First-principles data

Task: estimate the HSE06 result for TaSr6O8 (Fm-3m, cubic) ((001) biaxial strain, ε_∥ = -3%, ε_⊥ = 0).
Answer: computed energy gap 0.00 eV

Q: What does DD-RSH-CAM with spin-orbit coupling give for baddeleyite-type niobium(V) oxynitride?
A: The computed energy gap is 2.82 eV.
Experimentally, NbON (P21/c) has an optical gap of 2.1 eV (at an unstated temperature, on a film).

Q: What does r2SCAN give for Sn5Au6Ce3 (Pmmn, orthorhombic)?
A: The computed energy gap is 0.00 eV.

Q: What does HSE06 give for RbK2Br3 (P-3m1)?
A: The computed energy gap is 5.47 eV.

Q: What does PBEsol give for InMg3Ni2Rh2 (Fmmm, orthorhombic) ((100) in-plane biaxial strain of -1.5%)?
A: The computed energy gap is 0.00 eV.

Task: estimate the r2SCAN result for HgK4P2(11-20) (R-3m, rhombohedral) (8.4-Å-thick slab).
Answer: computed energy gap 0.64 eV

Task: estimate the HSE06 result for GeSnSSe3 (Cm, monoclinic).
Answer: computed energy gap 0.87 eV

Q: What does HSE06 give for PdCuAg2F6 (P21/c, monoclinic)?
A: The computed energy gap is 3.42 eV.

Task: estimate the HSE06 result for Fr3RbTe2O6 (P-3m1, trigonal).
Answer: computed energy gap 4.56 eV

Task: estimate the HSE06 result for PdNi2Nb8Sb4 (I-42m, tetragonal).
Answer: computed energy gap 0.00 eV

Task: estimate the HSE06 result for Ti3AlS6 (C2/c, monoclinic).
Answer: computed energy gap 1.03 eV

Q: What does HSE06 give for Ba2Si3O8 (P21)?
A: The computed energy gap is 6.28 eV.

Q: What does HSE06 give for Co2CaBaO5 (P4/mmm, tetragonal)?
A: The computed energy gap is 0.00 eV.

Task: estimate the HSE06 result for EuCu2SiS4 (I-42m).
Answer: computed energy gap 2.20 eV
Experiment gives EuCu2SiS4 (P3121) a band gap of 2.36 eV.

Task: estimate the HSE06 result for La4TiPS2 (P2/m).
Answer: computed energy gap 0.00 eV

Q: What does HSE06 give for bilayer perovskite Rh2Sr3O7?
A: The computed energy gap is 1.00 eV.